First-principles data

crystal & space group & theory & E_f [eV atom⁻¹] & lab value \\
\hline
RaHfN2 & I-42d & r2SCAN & -1.41 & - \\
monoclinic NiP2 & - & PBEsol & -0.43 & formation enthalpy = -0.4457 eV/atom (powder, thermochemical tables) \\
BaW6Te6 & P-6 & r2SCAN+rVV10 & -0.35 & - \\
Cs2SrH4 & I4/mmm & revTPSS & -0.40 & - \\